DFT results

BaVCoP2 (space group I-4m2) (at p = 6 GPa) was studied in PBEsol, where its volume equals 17 Å³/atom.
Within r2SCAN, TlUVO6 (space group C2) is found to have a volume of 18 Å³/atom.
Ag2GaAlO4 (space group I-4) was studied in PET-OMat-S+D3(BJ) (machine-learned potential), where its volume equals 13 Å³/atom.
Within MS2, B1 zirconium carbide is found to have a volume of 13 Å³/atom. As measured, ZrC (Fm-3m) has a volume of 12.98 Å³/atom (298 K, diffraction).
Within r2SCAN+U, TaMoO4 (space group I41md) is found to have a volume of 12 Å³/atom.
Within r2SCAN, AgInAs2O7 (space group C2/c) is found to have a volume of 14 Å³/atom.
CrNi3S4 (space group P-43m) was studied in PBEsol, where its volume equals 17 Å³/atom.
Within r2SCAN, half-Heusler ScPdSb (space group F-43m) is found to have a volume of 21 Å³/atom.
Within r2SCAN, TaWMoRe (space group F-43m) is found to have a volume of 16 Å³/atom.
Mo2C (space group Pbcn) was studied in r2SCAN, where its volume equals 12 Å³/atom.
Au5In2 (space group Cccm) was studied in PBEsol, where its volume equals 19 Å³/atom.
Al2NP (space group Pmc21) was studied in r2SCAN+D3(BJ)-ATM, where its volume equals 15 Å³/atom.
Within r2SCAN+SOC, Ba3SrZn2P2Sb2 (space group Pm) is found to have a volume of 33 Å³/atom.
Within r2SCAN+rVV10, Tl2PbS3 (space group Immm) is found to have a volume of 25 Å³/atom.
Within r2SCAN, Ti2Ni2Si (space group Immm) is found to have a volume of 13 Å³/atom.
TiNb3W3Al (space group R3) was studied in r2SCAN, where its volume equals 17 Å³/atom.
LuHf2N2 (space group R-3m) was studied in r2SCAN, where its volume equals 15 Å³/atom.
Within r2SCAN+rVV10, BaYAuTe2S (space group Cmcm) is found to have a volume of 29 Å³/atom.
Within r2SCAN, La12ZnAl3 (space group P4/mmm) is found to have a volume of 31 Å³/atom.
Ca2Cu9Au (space group P-6m2) was studied in r2SCAN, where its volume equals 15 Å³/atom.
ZrTaB4 (space group Immm) was studied in LDA, where its volume equals 9 Å³/atom.
Mo5Cu (space group P4/mmm) was studied in PBEsol, where its volume equals 15 Å³/atom.
Within r2SCAN, Mn2Pt9Sb (space group P4/mmm) is found to have a volume of 16 Å³/atom.
KAg3CdC6N6 (space group P312) was studied in r2SCAN, where its volume equals 20 Å³/atom.